DFT results

crystal; space group; system; functional; result; experimental value
C7H13ClOPdS; P-1, no. 2; -; r2SCAN+rVV10; atomic volume 9.3 Å³ per atom; volume = 9.89 Å³/atom (173 K, diffraction)
Ag4Al; R-3m; on the lattice of Ag4Sn; MACE-MPA-0 (machine-learned potential); "polycrystalline shear modulus in the Voigt-Reuss-Hill approximation 13.64 GPa; E_VRH 36.46 GPa; elastic stiffness coefficient c11 56.02 GPa; elastic stiffness coefficient c12 31.10 GPa; elastic stiffness coefficient c13 22.88 GPa; elastic stiffness coefficient c33 68.62 GPa"; -
Mo5B2P; I4/mcm, no. 140; -; r²SCAN; "ε_2^inter(0.5 eV) 171; ε_2^inter(0.75 eV) 88; ε_2^inter(1 eV) 74; ε_2^inter(1.25 eV) 48; ε_2^inter(1.5 eV) 34; ε_2^inter(2 eV) 16"; -
Ge; -; interstitial O neighboring substitutional In (O_i–In_Ge); r²SCAN; complex binding energy (positive = bound) for (In_Ge–O_i)^- formed from In_Ge^- + O_i^0 -0.06 eV; -